Simulation summary

* BaBi2Ta2O9 (space group I4/mmm): hybrid DFT (HSE06) high-frequency dielectric constant 5.22, n 2.28, refractive index anisotropy (Δn) 0.098, electronic zero-frequency reflectivity R(0) 0.153, electronic polarizability αe 26.8 Å³ per formula unit
* YFeScCrN4 (space group C2/m, #12): DFT (r2SCAN) cell volume per atom 10.8 Å3/atom
* Tl2TeI4Cl2 (space group C2/m, #12): r2SCAN+rVV10 shifted to the HSE06 gap calculated excess of the optical onset over the energy gap 0.25 eV, photon energy at which the direct absorption coefficient reaches 10 μm⁻¹ 2.47 eV, α at 589 nm (direct transitions only) 0.00 per μm, photovoltaic efficiency limit of a 0.5 μm film from direct optical transitions 14.1 %
* FeSb3(PO4)4 (space group Pm, #6): r2SCAN+U E_above_hull 73 meV per atom, mass density 4.14 g/cc, ΔHf (incl. SOC) -2.063 eV atom⁻¹
* LiPbNO (space group R3m, #160): SevenNet-l3i5 (machine-learned potential) single-crystal elastic constant C44 17.68 GPa, ν_VRH 0.326, longitudinal acoustic velocity (polycrystalline average) 3.774 km s⁻¹, transverse wave speed cT in a polycrystalline solid 1.919 km s⁻¹, θD from elastic constants 258.0 K
* CaCu2S2 (space group I41/amd): DFT (r2SCAN) bulk/shear modulus ratio 2.41, vl 4.48 km s⁻¹, shear sound velocity 2.32 km s⁻¹, mean sound velocity vm 2.59 km s⁻¹, TD 286 K, minimum lattice thermal conductivity 0.70 W m⁻¹ K⁻¹
* Na3LiB4C4 (space group P-6m2, #187): MS2 enthalpy of formation -0.13 eV atom⁻¹
* LaNi2PO (space group Cmcm): hybrid DFT (HSE06) lowest zone-center optical phonon frequency (negative if imaginary) 75.15 cm-1
* lanthanum nickel gallium oxide (La2NiGaO6) (space group C2/m, #12): hybrid DFT (HSE06) calculated bandgap 1.55 eV
* Ba-Au-Al compound Ba3AuAl4 (space group Pmmn, #59): DFT (r2SCAN) CIELAB lightness L* 76, a* 1, CIE b* 2, C* 2
* AgCu3O2 (space group R-3m), F on O's site: r2SCAN with HSE06 band edges charge-state transition level (−1/+1) referenced to the VBM 1.08 eV, charge-state transition level (−1/+1) under the CBM 0.86 eV
* CH6BF4N3 (space group R3m, #160): DFT (LDA) (remark: doubtful) me* 0.88 m_0
* Hf3TiC2Se2 (space group P3m1, #156): DFT (r2SCAN) imaginary part of the interband dielectric function at 0.5 eV 42, imaginary part of the interband dielectric function at 0.75 eV 36, imaginary part of the interband dielectric function at 1 eV 34, imaginary part of the interband dielectric function at 1.25 eV 27, imaginary part of the interband dielectric function at 1.5 eV 23, imaginary part of the interband dielectric function at 2 eV 11
* DyPdZn (space group P-62m): DFT (r2SCAN) electric field gradient Vzz at Zn 1.12 ×10²¹ V/m², (Vxx − Vyy)/Vzz at the Zn site 0.95, magnitude of the Zn quadrupole coupling constant 3.31 MHz, highest NQR transition frequency for Zn 0.884 MHz
* Fe-Zn compound Fe3Zn22 (space group C2/m, #12): DFT (r2SCAN) plasma frequency 4.58 eV, Fermi velocity vF (rms) 6.63 ×10⁵ m/s, bulk resistivity × electron mean free path 19.7 ×10⁻¹⁶ Ω m², smallest intraband plasma frequency 4.20 eV, largest principal value of ωp 4.88 eV, ρ0λ along the best axis 17.3 ×10⁻¹⁶ Ω m²
* LaxMg1−xCoGe (x = 0.25) (space group P4/nmm, #129), random alloy: DFT (r2SCAN) alloy mixing energy E_mix 30.1 meV per atom, regular solution parameter Ω 0.481 eV per shared site, mass density 6.05 g/cc, excess volume relative to Vegard's law 2.1 %
* NiPt8 (space group I4/mmm), Ni and Pt on each other's sites, charge: 0: DFT (r2SCAN) total energy change on exchanging the positions of two nearby atoms 0.12 eV
* rhombohedral Ga2O3(0001) on an InAs(111)A substrate: r2SCAN+rVV10 ideal work of separation 0.973 J m-2, minimum distance across the interface d_min 2.35 Å, interface dipole 0.0592 eV
* calcium cobalt zirconium oxide (Ca2CoZrO6) (space group P2_1/c, #14): r2SCAN+U me* 0.82 m_0
* gallium tantalum niobium oxide (Ga2TaNbO8) (space group Cmmm, #65): DFT (PBEsol) mean high-frequency relative permittivity 5.423, direction-averaged n(0) 2.329
* BaSrMgSn (space group F-43m): DFT (r2SCAN) reflectivity (450 nm) 66 %, reflectivity (550 nm) 57 %, reflectivity (633 nm) 52 %, reflectivity (650 nm) 52 %
* palladium zirconium selenide (Pd2ZrSe3) (space group P2_1/m, #11): r2SCAN+rVV10 cell volume per atom 21.8 Å3/atom
* bismuth antimonide (BiSb7) (space group R3m, #160): DFT (PBEsol) mass density 7.175 g/cc, mean nearest-neighbour (NN) spacing 2.931 Å, cell length a 8.691 Å, c lattice constant 11.27 Å, Bi–neighbour distance averaged over the 6 closest atoms 3.146 Å, Sb–neighbour distance averaged over the 6 closest atoms 3.146 Å
* Si (elemental silicon): r2SCAN+rVV10 cell volume per atom 20.1 Å3/atom; vs observed: volume 20.02 Å³/atom (298 K, diffraction)
* Zn-Ir compound Zn3Ir (space group I4/mmm, #139): PET-OMAD-S (machine-learned potential) enthalpy of formation -0.24 eV atom⁻¹
* silver magnesium fluoride (Ag3MgF7) (space group C2/m, #12): DFT (r2SCAN) elastic shear modulus 20.2 GPa, Young's modulus E 54.8 GPa, Poisson's ratio σ 0.35, mass density 5.44 g/cc, bulk modulus 54.9 GPa, universal anisotropic index 1.3
* Ag2Al2SeS3 (space group C2, #5): DFT (r2SCAN) percent change in lattice parameter a per 1% change in volume 0.36, per cent change in b-axis length for a unit-cell volume change of 1 per cent 0.33, % change in c per 1% change in cell volume 0.26
* CuGa2PSe2 (space group I-4m2, #119), lattice fixed to that of CuGa2AsSe2: HSE12s absorption edge at α = 10 μm⁻¹ 2.417 eV, reflectance (589 nm) 27.17 %, refractive index at 589 nm 3.152, extinction coefficient κ (λ = 589 nm) 0.267, refractive index at 193 nm 2.692, extinction coefficient κ (λ = 193 nm) 2.293
* cubic ZrO2(110)/Ag3PO4(110) stack: r2SCAN+rVV10 with HSE06 band edges valence-band edge of ZrO2 above that of Ag3PO4 -0.448 eV, conduction-band edge of ZrO2 above that of Ag3PO4 2.78 eV
* rubidium potassium tin bromide (RbK2Sn2Br7) (space group Imm2, #44): r2SCAN+rVV10 average Bader volume per Rb atom 33.3 Å³, average Bader volume per K atom 20.6 Å³, average Bader volume per Sn atom 25.9 Å³, average Bader volume per Br atom 43.2 Å³
* strontium niobium oxide (Sr4Nb2O9) (space group P6_3/m, #176), electrons: r2SCAN + spin-orbit coupling Seebeck coefficient α for a doping density of 1e+18/cm³ at 300 K -612 uV/K, Seebeck coefficient α for a doping density of 1e+19/cm³ at 300 K -415 uV/K, Seebeck coefficient α for a doping density of 1e+20/cm³ at 300 K -230 uV/K, Seebeck coefficient α for a doping density of 1e+21/cm³ at 300 K -107 uV/K
* Bi2TeSeBr2 (space group P3m1): r2SCAN+rVV10 me* (∥ ab) 0.31 m_0, me* along c 5.0 m_0